formula & symmetry & system & method & remark & result & measured \\
\hline
AlGaAg$_2$La$_4$ & R$\bar{3}$m & - & r²SCAN & - & resistivity × MFP, worst axis 26.6 ×10⁻¹⁶ Ω m²; charge-current spin polarization P$_j$ -8 % & - \\
(001)-oriented TiHg$_{12}$Mg$_3$S$_{16}$ surface & I$\bar{4}$3m & - & r2SCAN+rVV10 & - & specific surface energy 0.41 J m⁻² & - \\
rutile TiO2 & P42/mnm & interstitial H & r2SCAN with HSE06 band edges & further charges may be stable & ZPL for capture of a valence-band hole (initial charge state 0) 3.22 eV; relaxation energy for hole capture in charge state 0 0.66 eV; average vibrational quantum for hole capture by a center of charge 0 83 meV; lower limit on the Huang–Rhys factor for hole capture by a center of charge 0 8.0; crossing-point barrier for nonradiative multiphonon hole capture by the center in charge state 0 2.47 eV; PL peak position for radiative hole capture by the 0 charge state 2.56 eV & - \\
La$_6$Sb$_4$O$_{12}$Te$_3$ & Fd$\bar{3}$m & temp. 300 K & r²SCAN & - & median free path of the heat carriers 100 nm; κ-weighted median phonon speed 2.2 km/s; median phonon lifetime (heat-carrying modes) 29 ps & - \\
BaNiSe$_2$O$_8$ & R$\bar{3}$ & - & r2SCAN+U & - & heat of formation -1.46 eV per atom & - \\
HgCd2Te2Se & Cmc21 & - & r2SCAN+rVV10 & - & E above hull 35 meV/atom; energy of cohesion 2.29 eV per atom; crystal density 6.46 g/cm^3; ΔE$_f$ with SOC -0.433 eV per atom & - \\
NiCs$_2$I$_4$ & Cmmm & - & r2SCAN+U+rVV10 & - & E above hull 143 meV/atom; ΔE$_f$ with SOC -0.996 eV per atom & - \\
Na14LiBa14N6 & Fm-3m & (111) surface, ending in 3 Na over Ba & r²SCAN & - & vacuum work function 2.45 eV & - \\
Pd$_2$NiCr & P4/mmm & - & r²SCAN & - & spectral reflectance R(λ) at 450 nm 55 %; spectral reflectance R(λ) at 550 nm 57 %; spectral reflectance R(λ) at 633 nm 60 %; spectral reflectance R(λ) at 650 nm 61 % & - \\
rock salt caesium bromide & - & holes in the valence band & HSE06 + SOC & - & absolute Seebeck coefficient S(T = 600 K) at doping level N = 1e+18 cm⁻³ 824 μV/K; absolute Seebeck coefficient S(T = 600 K) at doping level N = 1e+19 cm⁻³ 626 μV/K; absolute Seebeck coefficient S(T = 600 K) at doping level N = 1e+20 cm⁻³ 428 μV/K; absolute Seebeck coefficient S(T = 600 K) at doping level N = 1e+21 cm⁻³ 232 μV/K & - \\
copper monoxide & C2/c & - & r2SCAN+U & - & volume per atom 9.9 A^3/atom & CuO (Cc): volume = 10.19 Å³/atom (diffraction) \\
PdAgO2 & Pmmm & -2% biaxial strain in the (001) plane & PBEsol & - & volume per atom 13.1 A^3/atom & - \\
Mn$_5$NbTi$_4$ & P4/mmm & - & r²SCAN & - & Fermi-level DOS projected onto Ti 3d orbitals (per eV per Ti atom) 0.59; Fermi-level DOS projected onto Nb 4d orbitals (per eV per Nb atom) 0.26; Fermi-level DOS projected onto Mn 3d orbitals (per eV per Mn atom) 0.70 & - \\
ScSeCl & P42/mmc & - & r2SCAN+rVV10 & - & electron effective mass 0.62 m₀ & - \\
Cd$_2$Hg$_2$MgSe$_5$ & I$\bar{4}$m2 & - & r2SCAN+rVV10 & - & average Bader charge of Mg 1.65 e; average Bader charge of Hg 0.44 e; average Bader charge of Cd 0.81 e; average Bader charge of Se -0.83 e & - \\
Ru$_5$V$_4$Ti & P4/mmm & - & r²SCAN & - & μ$_{0M}$ 0.27 T; Fermi-level spin polarization 70 % & - \\
ZnCsP & Cmce & temperature: 300 & r2SCAN+rVV10 & - & r2SCAN-BTE phonon thermal conductivity at 300 K, maximised over all directions 1.77 W/m·K; κ$_L$ (avg., isotopically pure, 300 K, r2SCAN-BTE) 1.47 W/m·K; 4-phonon to total scattering rate ratio for heat-carrying modes (phonon BTE, r2SCAN, 300 K) 12.7 %; κ-weighted median phonon MFP (r2SCAN, BTE, 300 K) 11.7 nm; κ$_{lat}$ along the a axis at 300 K from the phonon Boltzmann equation in r2SCAN 0.89 W/m·K; κ$_L$ along b at 300 K (r2SCAN, phonon BTE) 1.71 W/m·K & - \\
RhMnTi$_2$ & P4/mmm & - & r²SCAN & - & ħω_p,a 2.9 eV; ħω_p,c 2.4 eV & - \\
AlInBa$_2$Se$_5$ & Cmc2$_1$ & - & r2SCAN+rVV10 & - & average Bader charge of Ba 1.45 e; average Bader charge of In 1.22 e; average Bader charge of Al 2.21 e; average Bader charge of Se -1.27 e & - \\
BaCo(SeO3)2 & Pnma & (101) surface, ending in Co over O, 2 O and Se & r2SCAN+U & - & specific surface energy 0.43 J m⁻² & - \\
ZrCu$_2$AgCl$_8$ & P$\bar{1}$ & - & HSE06 & - & theoretical bandgap energy 1.04 eV & - \\
ZnPdIr$_8$B$_6$ & Pmmm & Mössbauer signal from 193Ir nuclei & r²SCAN & - & average isomer shift relative to Ir metal -0.45 mm/s & - \\
Co$_6$FeZr$_2$ & C2/m & - & r²SCAN & - & μ$_{0M}$ 1.06 T; Fermi-level spin polarization -45 % & - \\
perovskite KNiF3 & Pm-3m & neutral Ni vacancy, Ni-rich & r2SCAN+U & - & defect formation enthalpy ΔH$_f$ 6.89 eV & - \\
RhYCa$_2$Sr & P4/mmm & - & r²SCAN & - & bulk modulus 34 GPa & - \\
hexagonal WC(10$\bar{1}$0)/orthorhombic Zn$_2$SnO$_4$(010) [spinel (110)] junction & - & - & r2SCAN+rVV10 & this method failed a lab check: work of separation & work of separation per unit area 2.32 J m⁻² & - \\
AuIn5Te8 & P-42m & - & r2SCAN+rVV10 shifted to the HSE06 gap & - & theoretical energy difference ΔE (absorption onset minus band gap) 0.08 eV; absorption threshold for vertical transitions at α = 10 μm⁻¹ 1.91 eV; α at 589 nm (direct transitions only) 13 per μm; theoretical maximum power conversion efficiency of a 0.5 μm thick solar cell from direct absorption 27.8 % & - \\
Rb2PO3F & Pnma & - & r²SCAN & - & G-modulus 12 GPa; Young's modulus 31 GPa & - \\
orthorhombic zinc monoantimonide & Pbca & holes in the valence band & r2SCAN + SOC & The undoped crystal's own electrons and holes change the coefficient by 10 μV/K or more up to 10¹⁹ per cm³ at 600 K and up to 10¹⁹ at 900 K, and the second set's often at heavier doping and lower temperature too. Those values, of which some even have their sign reversed, hang on the gap, and on giving electrons and holes the same relaxation time. r2SCAN usually makes a gap too narrow. HSE06 gives these bands a gap of 0.57 eV & peak relaxation-time-normalized power factor at 900 K with S at least 100 μV K⁻¹ in absolute value 20 ×10¹⁰ W/(m K² s) & - \\
Pd$_6$TaCa & P4/mmm & - & r²SCAN & - & DOS at E$_F$ with SOC 0.25 per eV per atom & - \\
IrSbP & P2$_1$/c & - & r²SCAN & - & √⟨u_a²⟩ of Ir at 298 K 0.050 Å; root mean square displacement (RMSD) of Ir along the crystallographic b axis at 298 K 0.050 Å; rms thermal displacement of Ir atoms parallel to c at 298 K 0.050 Å; √⟨u_a²⟩ of Sb at 298 K 0.058 Å; root mean square displacement (RMSD) of Sb along the crystallographic b axis at 298 K 0.056 Å; rms thermal displacement of Sb atoms parallel to c at 298 K 0.058 Å & - \\
BaSiN$_2$ & Cmce & point defect $\mathrm{V_{Si}}$, growth conditions most conducive to defect formation & r2SCAN with HSE06 band edges & - & defect formation enthalpy with the Fermi energy at midgap 4.87 eV & - \\